First-principles data

- Ga1 Na1 O1 Se1 (#189): r²SCAN volume 24 Å³ per atom
- shandite-type Ni3Sn2S2 (R-3m), -2.4% uniaxial strain along [0001]: r²SCAN volume 16 Å³ per atom; vs experiment: unstrained Ni3Sn2S2 (R-3m): volume 16.25 Å³/atom (diffraction)
- Mo1 O6 Sr3 (#148): r²SCAN volume 15 Å³ per atom
- sodium lanthanum oxide (NaLaO₂) (#141): GGA-PBEsol volume 16 Å³ per atom
- KAl(SO4)2 (P-3): r²SCAN volume 13 Å³ per atom; vs experiment: KAl(SO4)2 (P321): volume 12.72 Å³/atom (diffraction)
- MgZnSe2 (Cm): PET-OMAD-S (machine-learned potential) volume 24 Å³ per atom
- ordered SmMg₁.₅Hg₀.₅ (#166): r²SCAN volume 25 Å³ per atom
- thorium(IV) nitride (Th₃N₄) (#166): r2SCAN+rVV10 volume 17 Å³ per atom; vs experiment: volume 16.94 Å³/atom (diffraction)
- sodium telluride (Na₂Te) (#225): PET-OMAD-S (machine-learned potential) volume 32 Å³ per atom; vs experiment: volume 32.42 Å³/atom (diffraction)
- LiCdB2 (P-3m1), 4 + 4 superlattice: PET-OMat-S (machine-learned potential) volume 13 Å³ per atom
- Y2MgSi2 (P4/mbm): r²SCAN volume 22 Å³ per atom
- Ba2 Co1 O6 Te1 (#225): r2SCAN+U volume 14 Å³ per atom